Computed values

- FeAsO4 (space group P-1), neutral O vacancy, site 2i at 0.26 0.29 0.48, O-rich: r2SCAN+U change in total magnetization 0.0 μ_B
- As3Te2S (space group P-3m1): rVV10 net magnetic moment μ 0.00 Bohr magnetons per atom
- ZnTa3B8 (space group P6/mmm): HSE (remark: doubtful: it includes the strain energy of another functional's geometry) ΔH$_f$ -0.48 eV atom⁻¹
- tetragonal CaZrAs (space group #129): r²SCAN electric field gradient V$_{zz}$ at Ca -2.18 ×10²¹ V/m², η$_Q$(Ca) 0.00, magnitude of C$_Q$(Ca) 2.15 MHz, Ca NQR frequency ν$_{NQR}$ (highest line) 0.461 MHz, electric field gradient V$_{zz}$ at Zr 2.58 ×10²¹ V/m², η$_Q$(Zr) 0.00
- Pd13Al5 (space group C2/m): r²SCAN electronic density of states at the Fermi level N(E$_F$) 0.24 per eV per atom
- χ-WCo$_3$, biaxial ε$_∥$ = -3%, (0001) plane: GGA-PBEsol average volume per atom 10.7 A^3/atom; vs experiment: unstrained WCo3 (P63/mmc): volume 11.69 Å³/atom (diffraction)
- monoclinic EuYGe$_2$O$_7$ (space group #5): r²SCAN calculated minimum direct band gap 0.69 eV
- rhombohedral BaTiO$_3$(11$\bar{2}$0) on BaTe$_2$(112): r2SCAN+rVV10 with HSE06 band edges valence band step from BaTe$_2$ to BaTiO$_3$ -3.25 eV, conduction band step from BaTe$_2$ to BaTiO$_3$ -0.665 eV
- La2CoRuGe2 (space group P-4m2): r²SCAN mean sphere-integrated spin moment per Co atom 0.28 μ_B
- hexagonal Ca$_6$MnN$_5$ (space group #193): r²SCAN average Ca vibrational frequency ω$_{av}$ 211 1/cm, average Mn vibrational frequency ω$_{av}$ 310 1/cm, average N vibrational frequency ω$_{av}$ 396 1/cm
- tetragonal Y$_2$ZrN$_3$ (space group #139): r²SCAN ΔH$_f$ -2.01 eV atom⁻¹
- triclinic YScTe$_2$SeS (space group #1): r²SCAN G 26 GPa, Young's modulus 66 GPa